Simulation summary

crystal, symmetry, case, method, remark, result, experimental value
monoclinic C5H4ClNO3S, P21/c, -, r2SCAN+rVV10, -, mean atomic volume 10.6 Å³ per atom, "volume 11.09 Å³/atom (293 K, diffraction)"
tetragonal Sr4SiP4, P42/nmc, temp. 600 K, r2SCAN+rVV10, -, cubic anharmonic force as a percentage of the harmonic force at classical thermal displacements 27; percent of heat-carrying phonon scattering due to four-phonon processes 8; off-diagonal contribution to lattice thermal conductivity in percent 10, -
cubic Rb2NaZnF6, Fm-3m, at the lattice parameters of K2NaZnF6, SevenNet-0 (machine-learned potential), -, lowest zone-center optical phonon frequency (negative if imaginary) 53.72 cm⁻¹, -
monoclinic Ba2Pd6GaSi, C2/m, -, DFT-r2SCAN, -, mean atomic volume 21.4 Å³ per atom, -
Pt6AlSn, P4/mmm, -, DFT-r2SCAN, -, interband part of Im ε(ω) at a photon energy of 3 eV 15; interband part of Im ε(ω) at a photon energy of 5 eV 8.5, -
tetragonal Ba2Mg3In5, P-4m2, "(100) facet, top layer BaMgIn3, then BaMg2In2", DFT-r2SCAN, -, work function 3.53 eV, -
orthorhombic C11H21AuCl4N2, Cmc21, -, r2SCAN+rVV10, -, "hole effective mass along [100] 0.92 m0; m*_h,∥c 3.1 m0", -
orthorhombic Rb2PtAs2, Cmcm, "(010) facet, top layer Rb, then 2 As", r2SCAN+rVV10, "The ionisation energy lies outside the usual range, so it may be wrong", tensile surface stress τ averaged over in-plane directions 0.3 N/m, -
tetragonal ScTiCu4ZnGa, P4/mmm, -, DFT-r2SCAN, -, average interband contribution to Im(ε) in the 800–2500 nm range 29, -
orthorhombic BaCu2S2, Pnma, holes, r2SCAN+SOC, -, largest ratio of power factor to scattering time at 300 K 4.6 ×10¹⁰ W/(m K² s); largest ratio of power factor to scattering time at 600 K 14 ×10¹⁰ W/(m K² s); largest ratio of power factor to scattering time at 900 K 26 ×10¹⁰ W/(m K² s), -
triclinic TlPbLaSi3O9, P-1, -, DFT-r2SCAN, -, mean atomic volume 15.1 Å³ per atom, -
CrB-type NbB, -, -, DFT-r2SCAN, -, ratio of the two largest principal plasma energies (smaller/larger) 0.98; flat-surface absorptance averaged over the solar spectrum 43 %; visible light transmission (VLT) at 200 nm film thickness 0.00 %; Q_LSP (−ε′/ε″) at 555 nm 0.00; spectral reflectance at 555 nm 51 %; polarization-dependent reflectance difference (555 nm) 3 points, -
Sc2Ga2Te, R-3m, -, DFT-r2SCAN, -, CIE 1976 lightness 76; a* value -5; b* value 7; C* (CIELAB color) 9, -
orthorhombic VRuNiAu, Pmmm, at the lattice parameters of VRuPtAu, DFT-r2SCAN, doubtful, lowest zone-center optical phonon frequency (negative if imaginary) 49.77 cm⁻¹, -
monoclinic Sc6Sb5Se, C2/m, -, DFT-r2SCAN, -, unscreened Drude plasma frequency ħω_p 3.08 eV; lowest unscreened intraband plasma energy over electric-field directions 3.03 eV; lowest volume plasmon energy E_p 15.99 eV; opaque-surface solar absorptance α_sol 58 %; fraction of daylight transmitted by a 10-nm-thick film 31 %; hyperbolic spectral bandwidth Δ(ħω) 0.00 eV, -
monoclinic Na2YNpO6, P21/c, -, DFT-r2SCAN, -, mean atomic volume 13.6 Å³ per atom, -